Computed values

According to r²SCAN + SOC, hole-type charge carriers in Cd$_{4}$SeS$_{3}$ [R3m] has a thermoelectric power at 600 K and a carrier density of 1e+18 cm⁻³ of 547 uV/K, a thermoelectric power at 600 K and a carrier density of 1e+19 cm⁻³ of 351 uV/K, a thermoelectric power at 600 K and a carrier density of 1e+20 cm⁻³ of 173 uV/K and a thermoelectric power at 600 K and a carrier density of 1e+21 cm⁻³ of 72 uV/K.
According to r2SCAN meta-GGA, Ca$_{2}$IrGe$_{2}$ [C2/m] has a reflectance (λ = 450 nm) of 44 %, a reflectance (λ = 550 nm) of 44 %, a reflectance (λ = 633 nm) of 43 % and a reflectance (λ = 650 nm) of 43 %.
According to DFT (PBEsol), BaSr2ZrAl2O9 [P-3m1] (remark: without LO-TO splitting) has a maximum zone-center phonon frequency (no LO-TO splitting) of 767 cm⁻¹.
According to r2SCAN meta-GGA, Ti$_{2}$GaSi$_{3}$ [Amm2] has a bare Drude plasma energy of 3.59 eV, a lowest bare plasma energy over all polarisations of 2.75 eV, a first (lowest) plasmon energy of 18.41 eV, a solar absorptance of an opaque sample of 47 %, a daylight transmission at 10 nm thickness of 20 % and a width of the hyperbolic region of 0.00 eV.
According to r²SCAN+rVV10, LiYUS$_{4}$ [Imma] has a shortest Li–S bond length of 2.54 angstrom, a shortest U–S bond length of 2.69 angstrom and a shortest Y–S bond length of 2.73 angstrom.
At the r²SCAN+rVV10 level, C$_{16}$H$_{17}$IO$_{3}$ [P$\bar{1}$] shows an n-type DOS effective mass of 5.4 mₑ, a N$_{c}$ at 300 K of 3.2e+20 per cm³, a splitting between the lowest and second-lowest conduction bands of 0.00 eV, a hole effective mass of 7.5 mₑ, an effective hole mass for density of states calculations of 7.7 mₑ and a hole effective density of states (Nv) at 300 K of 5.4e+20 per cm³.
According to r²SCAN+D4, a TiTaSb$_{3}$S$_{4}$(001) slab [P1] has a surface energy σ of 0.14 J m⁻².
At the r2SCAN meta-GGA level, SnGe$_{4}$Se$_{5}$ [C2/m] shows an interband imaginary permittivity ε″ at 0.5 eV of 8.2, an interband imaginary permittivity ε″ at 0.75 eV of 14, an interband imaginary permittivity ε″ at 1 eV of 23, an interband imaginary permittivity ε″ at 1.25 eV of 33, an interband imaginary permittivity ε″ at 1.5 eV of 45 and an interband imaginary permittivity ε″ at 2 eV of 59.
At the r2SCAN meta-GGA level, KNaSnF$_{6}$ [P312] shows an electron effective mass in the ab plane of 0.74 mₑ and an electron mass parallel to the c-axis of 0.80 mₑ.
At the r2SCAN meta-GGA level, AgAuSn [F$\bar{4}$3m] shows a minimum optical phonon frequency ω$_{min}$ at the Γ point (imaginary modes negative) of 105.2 cm⁻¹, a dimensionless electron–phonon coupling λ$_{el}$-ph of 0.967 and an electronic mean free path ℓ at 300 K of 5.724 nm.
At the r2SCAN meta-GGA level, MgPdSn [F-43m] shows a phonon energy ħω below which 50% of the resistivity ρ(77 K) arises of 11 meV.
At the r²SCAN+rVV10 level, SnBSe$_{3}$ [P1] (evaluated at temperature T = 600 K) shows a median group velocity v$_{g}$ of the heat carriers in the direction of maximum thermal conductivity of 1.5 km s⁻¹ and a median lifetime of phonons carrying heat along the best-conducting direction of 8.1 ps.
At the r2SCAN meta-GGA level, Ba2ZrSnO6 [Fm-3m] shows a volume of 14.5 Å3/atom.
According to r2SCAN meta-GGA, MgPd$_{2}$Zn [P4/mmm] has a formation energy from the elements of -0.66 eV atom⁻¹.
According to r²SCAN+rVV10, Zr2TaSe6 [C2/m] has a ρλ figure of merit along the worst transport axis of 194 ×10⁻¹⁶ Ω m².
At the r2SCAN meta-GGA level, Sc$_{2}$Rh$_{2}$O$_{7}$ [Fd$\bar{3}$m] shows an ω$_{p}$ of 1.51 eV, an RMS Fermi velocity of 1.88 ×10⁵ m/s, a ρ·λ of 42.2 ×10⁻¹⁶ Ω m² and a spin polarization of the current of -100 %.
According to r2SCAN meta-GGA, a LaRuGe$_{2}$(100) slab [P2$_{1}$/m] has a surface energy σ of 1.07 J m⁻².
According to DFT (PBEsol), cerium oxytelluride [P$\bar{3}$m1] has a minimum optical phonon frequency ω$_{min}$ at the Γ point (imaginary modes negative) of 105.6 cm⁻¹.
At the HSE06 hybrid DFT level, the H interstitial (H$_{i}$) in perchloronaphthalene [P2$_{1}$/c] shows a (0/1+) charge transition level above the VBM of 0.19 eV, a (0/1+) charge transition level below the CBM of 2.73 eV, a (1−/0) charge transition level above the VBM of 1.67 eV and a (1−/0) charge transition level below the CBM of 1.25 eV.
In experiments on Ag2MoO4 (Fd-3m), the formation enthalpy is -840.9 kJ/mol, or -1.245 eV per atom. At the rVV10 level, β-silver orthomolybdate shows a formation energy from the elements of -1.32 eV atom⁻¹.
At the r²SCAN+rVV10 level, stannic sulfide [R$\bar{3}$m] shows a 5s orbital population per Sn atom (occupied states) of 1.2, a centroid of the occupied Sn 5s PDOS (E$_{VBM}$ = 0) of -7.41 eV, a 5p orbital population per Sn atom (occupied states) of 2.0, a 3p orbital population per S atom (occupied states) of 4.5 and a centroid of the occupied S 3p PDOS (E$_{VBM}$ = 0) of -1.77 eV.
According to SevenNet-0+D3(BJ) (machine-learned potential), a sheet of Ga2SeS [R3m] (1 layer) has a cleavage energy E$_{cl}$ of 0.30 J m⁻².
At the r2SCAN meta-GGA level, KAlTi2O6 [C2/c] shows a distance to the convex hull of 57 meV/atom, an E$_{coh}$ of 6.20 eV atom⁻¹ and a crystallographic density D$_{x}$ of 2.90 g/cc.
According to HSE06 hybrid DFT, Sr$_{2}$GaSbAs [P2$_{1}$/m] has a calculated energy band gap of 0.00 eV.